Computed values

Within Boltzmann equation in the hybrid HSE06, AlCoBeO₄ (space group P4₁22) (temperature: 300) is found to have a mean lattice thermal conductivity at 300 K by the Boltzmann equation in HSE06 of 44.34 W/(m K), a lattice thermal conductivity in HSE06 at 300 K in the worst direction of 43.1 W/(m K), a ratio of the best direction's lattice thermal conductivity to the worst's at 300 K by the Boltzmann equation in HSE06 of 1.09, a mean width of the phonons, as a share of their frequency, at 300 K by the Boltzmann equation in HSE06 of 0.33 % and a share of the lattice thermal conductivity that is tunnelling between modes at 300 K by the Boltzmann equation in HSE06 of 1.34 %. ThTe₃ (space group P2₁/m) (temperature: 300) was studied in Boltzmann equation in the hybrid HSE06+D3, where its mean lattice thermal conductivity at 300 K by the Boltzmann equation in HSE06 equals 2.38 W/(m K), its lattice thermal conductivity in its worst direction at 300 K by the Boltzmann equation in HSE06 equals 0.91 W/(m K), its ratio of the best direction's lattice thermal conductivity to the worst's at 300 K by the Boltzmann equation in HSE06 equals 3.50, its mean width of the phonons, as a share of their frequency, at 300 K by the Boltzmann equation in HSE06 equals 1.20 % and its share of the lattice thermal conductivity that is tunnelling between modes at 300 K by the Boltzmann equation in HSE06 equals 2.05 %. Y3AlO6 (space group Cmc21) (temperature: 300) was studied in Boltzmann equation in the hybrid HSE06, where its mean lattice thermal conductivity at 300 K by the Boltzmann equation in HSE06 equals 4.56 W/(m K), its lattice thermal conductivity in its worst direction at 300 K by the Boltzmann equation in HSE06 equals 3.22 W/(m K), its ratio of the best direction's lattice thermal conductivity to the worst's at 300 K by the Boltzmann equation in HSE06 equals 1.83, its mean width of the phonons, as a share of their frequency, at 300 K by the Boltzmann equation in HSE06 equals 1.99 % and its share of the lattice thermal conductivity that is tunnelling between modes at 300 K by the Boltzmann equation in HSE06 equals 10.28 %. Within Boltzmann equation in the hybrid HSE06, GaCdAgTe₃ (space group Cm) (temperature: 300) is found to have a mean lattice thermal conductivity at 300 K by the Boltzmann equation in HSE06 of 2.29 W/(m K), a lattice thermal conductivity in its worst direction at 300 K by the Boltzmann equation in HSE06 of 2.13 W/(m K), a ratio of the best direction's lattice thermal conductivity to the worst's at 300 K by the Boltzmann equation in HSE06 of 1.15, a mean width of the phonons, as a share of their frequency, at 300 K by the Boltzmann equation in HSE06 of 2.91 % and a share of the lattice thermal conductivity that is tunnelling between modes at 300 K by the Boltzmann equation in HSE06 of 2.73 %. Within Boltzmann equation in the hybrid HSE06, rutile GeO₂ (temperature: 300) is found to have a mean lattice thermal conductivity at 300 K by the Boltzmann equation in HSE06 of 46.47 W/(m K), a lattice thermal conductivity in its worst direction at 300 K by the Boltzmann equation in HSE06 of 38.28 W/(m K), a ratio of the best direction's lattice thermal conductivity to the worst's at 300 K by the Boltzmann equation in HSE06 of 1.64, a mean width of the phonons, as a share of their frequency, at 300 K by the Boltzmann equation in HSE06 of 0.89 % and a share of the lattice thermal conductivity that is tunnelling between modes at 300 K by the Boltzmann equation in HSE06 of 0.55 %. Experimentally, GeO2 (P42/mnm) has a thermal conductivity of 52.9 W/(m K) (film, 1100 nm, along c, 300 K, time-domain thermoreflectance). Within Boltzmann equation in the hybrid HSE06, Cu2MgHfO4 (space group C2/m) (temperature: 300) is found to have a mean lattice thermal conductivity at 300 K by the Boltzmann equation in HSE06 of 13.10 W/(m K), a lattice thermal conductivity in HSE06 at 300 K in the worst direction of 7.00 W/(m K), a ratio of the best direction's lattice thermal conductivity to the worst's at 300 K by the Boltzmann equation in HSE06 of 2.82, a mean width of the phonons, as a share of their frequency, at 300 K by the Boltzmann equation in HSE06 of 1.90 % and a share of the lattice thermal conductivity that is tunnelling between modes at 300 K by the Boltzmann equation in HSE06 of 1.63 %. ZnMg₃Te₄ (space group P4̄3m) (temperature: 300) was studied in Boltzmann equation in the hybrid HSE06, where its mean lattice thermal conductivity at 300 K by the Boltzmann equation in HSE06 equals 11.29 W/(m K), its lattice thermal conductivity in its worst direction at 300 K by the Boltzmann equation in HSE06 equals 11.29 W/(m K), its ratio of the best direction's lattice thermal conductivity to the worst's at 300 K by the Boltzmann equation in HSE06 equals 1.00, its mean width of the phonons, as a share of their frequency, at 300 K by the Boltzmann equation in HSE06 equals 1.00 % and its share of the lattice thermal conductivity that is tunnelling between modes at 300 K by the Boltzmann equation in HSE06 equals 1.00 %. wurtzite AlN (space group P6₃mc) (temperature: 300) was studied in Boltzmann equation in the hybrid HSE06, where its mean lattice thermal conductivity at 300 K by the Boltzmann equation in HSE06 equals 333.16 W/(m K), its lattice thermal conductivity in its worst direction at 300 K by the Boltzmann equation in HSE06 equals 312.13 W/(m K), its ratio of the best direction's lattice thermal conductivity to the worst's at 300 K by the Boltzmann equation in HSE06 equals 1.10, its mean width of the phonons, as a share of their frequency, at 300 K by the Boltzmann equation in HSE06 equals 0.20 % and its share of the lattice thermal conductivity that is tunnelling between modes at 300 K by the Boltzmann equation in HSE06 equals 0.00 %. Measurements on it find a thermal conductivity of 2.85 W/(cm K) (2H).